Within r2SCAN+rVV10, YPtAs-type BaPtAs is found to have a calculated E_g of 0.0 eV. Within PBE+D3(BJ), K2Te in Fm-3m is found to have a calculated E_g of 2.3 eV. Al(OH)3 in R-3c was studied in r2SCAN+rVV10, where its calculated E_g equals 4.5 eV. CsHg2TlAs2 in P-3m1 was studied in HSE06, where its calculated E_g equals 0.0 eV. Na2Au2TeSe in Amm2 was studied in HSE06, where its calculated E_g equals 0.0 eV. B1 NaBr (-2% uniaxial strain along [001]) was studied in GW (G₀W₀@LDA), where its calculated E_g equals 6.6 eV. In the lab, unstrained NaBr (Fm-3m) shows a band gap of 7.4 eV. Within HSE06, PbInI3 in Cmcm is found to have a calculated E_g of 2.5 eV. chalcopyrite ZnSnP2 was studied in r²SCAN, where its calculated E_g equals 1.2 eV. In the lab, it shows a band gap of 1.45 eV (chalcopyrite). TiP2S6 in Fdd2 was studied in HSE06, where its calculated E_g equals 2.3 eV. Within r2SCAN+rVV10, Ti5AlC3H in P3m1 is found to have a calculated E_g of 0.0 eV. Within PBE, PdTeSe in P21/c is found to have a calculated E_g of 0.0 eV. Within PBE, RuTe2 in Pa-3 (remark: doubtful: so small a gap may close between the k-points) is found to have a calculated E_g of 0.1 eV. In the lab, RuTe2 (Pa-3) shows a band gap of 0.39 eV (single crystal, optical absorption). Mg2CdP2 in P-3m1 was studied in HSE06, where its calculated E_g equals 1.3 eV. AcPd in Cmcm was studied in r2SCAN+rVV10, where its calculated E_g equals 0.0 eV. K3NaCu2As2 in Pmm2 was studied in HSE06, where its calculated E_g equals 1.2 eV. AgCuIn in F-43m was studied in revPBE, where its calculated E_g equals 0.0 eV. Within PBEsol, LiMgPdZn in F-43m is found to have a calculated E_g of 0.0 eV. Cs2TeSeS in Cc was studied in r2SCAN+rVV10, where its calculated E_g equals 1.3 eV. Within r²SCAN, TbNi2CuSi6 in Cmcm (remark: 4f levels left out) is found to have a calculated E_g of 0.0 eV. Within GW (G₀W₀@PBE), cubic BAs is found to have a calculated E_g of 1.6 eV. In the lab, BAs (F-43m) shows a band gap of 1.82 eV (zincblende). Within HSE06, beta-HgS is found to have a calculated E_g of 0.0 eV. Measurements on HgS (F-43m) find an optical gap of 0.54 eV (film, absorption edge from transmission and reflection). Li2TaSbO6 in P2/c was studied in r²SCAN, where its calculated E_g equals 4.0 eV. MgB2O3F(OH) in P21/c was studied in HSE06+D3, where its calculated E_g equals 7.8 eV. Within DD-r2SCANH with spin-orbit coupling, GaPO4 in C2221 is found to have a calculated E_g of 9.6 eV. In experiments on GaPO4 (P3121), the band gap is 7.1 eV.